DFT results

## triclinic C12H21ClO3Sn2 [P-1, No. 2]
HSE06 results
calculated band gap: 5.35 eV

## tetragonal Tl2CdSnSe4 (thallium cadmium tin selenide) [I-42m, No. 121]
PBE results
calculated band gap: 0.76 eV
experimental value: band gap 1.39 eV (optical)

## monoclinic C6H4N2O4 [P21/c, No. 14]
LDA results
calculated band gap: 2.24 eV

## monoclinic ordered Zr0.5Ti0.5O2 [P21/m, No. 11], 4 + 4 superlattice
PBEsol results
calculated band gap: 2.63 eV
experimental value: Zr0.5Ti0.5O2 (alloy, Pbcn): band gap 3.65 eV (diffuse reflectance at room temperature)

## monoclinic Br3 Cl2 In2 Tl3 [Cm, No. 8]
PBEsol results
calculated band gap: 1.41 eV

## triclinic KCaCu2Cl6 (potassium calcium copper chloride) [P-1, No. 2]
HSE06 results
calculated band gap: 0.00 eV

## orthorhombic BaPb3S4 (barium lead sulfide) [Cmmm, No. 65], -0.8% uniaxial strain along [010]
DSH results
calculated band gap: 1.40 eV

## tetragonal aluminum orthovanadate [I-4, No. 82]
HSE06 results
calculated band gap: 5.02 eV

## trigonal HfZr2Si2 (hafnium zirconium silicide) [P3m1, No. 156]
BLYP results
calculated band gap: 0.00 eV

## monoclinic ordered Ta0.5Nb0.5IrGe [Pm, No. 6]
r²SCAN results
calculated band gap: 0.94 eV

## monoclinic S1 Sc6 Te4 [C2/m, No. 12]
PBEsol results
calculated band gap: 0.00 eV

## tetragonal bismuthyl iodide [P4/nmm, No. 129], on the r2SCAN+rVV10 structure
LC-ωPBE results
calculated band gap: 6.77 eV
experimental value: band gap 1.83 eV (tetragonal, powder, UV-vis diffuse reflectance)

## orthorhombic Ba2Pd3O5 (barium palladium oxide) [Cmmm, No. 65], at 15 GPa
PBEsol+DMFT results
calculated band gap: 0.00 eV

## Ca2Pd6Ge [C2/m]
r²SCAN results
calculated band gap: 0.00 eV

## orthorhombic LaCo5P3 (lanthanum cobalt phosphide) [Cmcm, No. 63]
r²SCAN results
calculated band gap: 0.00 eV

## orthorhombic IrCo2Al3 intermetallic [Cmmm, No. 65]
optB86b-vdW results
calculated band gap: 0.00 eV

## monoclinic SrMnCl4 (strontium manganese chloride) [P2/m, No. 10], spins parallel
DD-r2SCANH results
calculated band gap: 6.72 eV

## AuRhF4 [Cmmm]
HSE06+D3(BJ) results
calculated band gap: 1.80 eV

## cubic MnRh intermetallic [Pm-3m, No. 221], +1.6% biaxial strain in the (110) plane
r2SCAN+rVV10 results
calculated band gap: 0.00 eV

## tetragonal silicon dioxide [I-42d, No. 122]
an optimally tuned hybrid results
calculated band gap: 10.28 eV
experimental value: SiO2 (phase not stated): band gap 9.0 eV (indirect)

## monoclinic Al1 Co3 Ge2 Hf2 W1 [Pm, No. 6], on the lattice of Ti2WCo3AlGe2
HSE06 results
calculated band gap: 0.00 eV

## tetragonal K4MgH6 (potassium magnesium hydride) [P4/mnc, No. 128]
HSE06 results
calculated band gap: 3.39 eV

## chalcopyrite zinc silicon diarsenide
B1WC results
calculated band gap: 1.85 eV
experimental value: band gap 1.7 eV

## Ag2HgGeTe3S [P1]
HSE06 results
calculated band gap: 1.08 eV

## GdGa23B8N32 [P1]
HSE06 results
calculated band gap: 3.46 eV

## hexagonal SrAl2P2 (strontium aluminum phosphide) [P63/mmc, No. 194]
MGGAC results
calculated band gap: 0.78 eV

## monoclinic Ca2UHfN4 (calcium uranium hafnium nitride) [P2/m, No. 10]
HSE06 results
calculated band gap: 0.00 eV

## monoclinic BiCuMgS3 (bismuth copper magnesium sulfide) [P21/m, No. 11]
HSE06 results
calculated band gap: 1.31 eV

## monoclinic Ba1 Cr1 O6 Te1 [C2, No. 5]
HSE06 results
calculated band gap: 2.89 eV

## LaZnGa6 [P4/mmm]
r²SCAN results
calculated band gap: 0.00 eV

## monoclinic Cs2 Mo3 O19 P5 [P21/m, No. 11]
HSE06 results
calculated band gap: 1.24 eV

## monoclinic Zr3Ni2Pt2As4 (zirconium nickel platinum arsenide) [Pm, No. 6]
HSE06 results
calculated band gap: 0.00 eV